Computed values

monolayer InSe on TaC(100) by r2SCAN+rVV10 => unrelaxed work of separation W_sep 0.550 J m-2, monolayer–substrate separation 3.07 Å, contact work function 3.60 eV, vacuum level shift on adding the 2D layer 0.541 eV
orthorhombic Nb5Ir7 [Pmm2, No. 25], neutral point defect Vac_Nb (site 1 of 3), 24-atom cell by MS0 => density of electronic states g(E) within roughly 0.4 eV on either side of the Fermi level 0.742 states/eV per atom
EuMg3Ge3 [Cmcm] by r²SCAN => 5d-projected electron count per Eu site in the occupied bands 1.7, Eu 5d-band center vs. EF (occupied states) -3.35 eV, 4f-projected electron count per Eu site in the occupied bands 6.9, Eu 4f-band center vs. EF (occupied states) -0.45 eV, 4s-projected electron count per Ge site in the occupied bands 1.5, Ge 4s-band center vs. EF (occupied states) -9.10 eV
alpha-Fe2O3 [R-3c] by r2SCAN+U => volume 10.1 Å³ per atom [lab value: volume = 10.06 Å³/atom (diffraction)]
cubic ScMgPt2 [Fm-3m, No. 225] by r²SCAN => nearest-neighbour bond length d(Mg–Pt) 2.79 Å, nearest-neighbour bond length d(Sc–Pt) 2.79 Å
HfPd3Al2 [P-3m1] by r²SCAN => 5d-projected local density of states at the Fermi level per eV per hafnium atom 0.77, 4d-projected local density of states at the Fermi level per eV per palladium atom 0.21, 3p-projected local density of states at the Fermi level per eV per aluminum atom 0.29
amorphous Si3N4, Sb on Si's site, mean over sites by HSE06 (remark: this method missed its lab check in oxides; a learned potential made the glass) => vertical CTL (-1 → 0) vs. VBM 0.57 eV, vertical charge transition level below the CBM, charge -1 to 0 3.67 eV
trigonal TlPt2Se3 [P-3m1, No. 164], point defect As_Se by r2SCAN with HSE06 band edges => luminescence band width at 300 K for capture of an electron by the defect with charge 0 0.17 eV
cubic Hg3BeTe4 [P-43m, No. 215], (331) surface plane by r2SCAN+rVV10 => surface formation energy 0.38 J m-2
Pd8In2P [P4/mmm] by r²SCAN => average interband ε₂ between 800 and 2500 nm 43
triclinic Ti16V7SiO40 [P-1, No. 2] by r2SCAN+U => compression modulus 191 GPa
tetragonal Sr2K2NiO2Te2 [I4/mmm, No. 139] by PBEsol+U (remark: not the ground state) => calculated energy gap 0.77 eV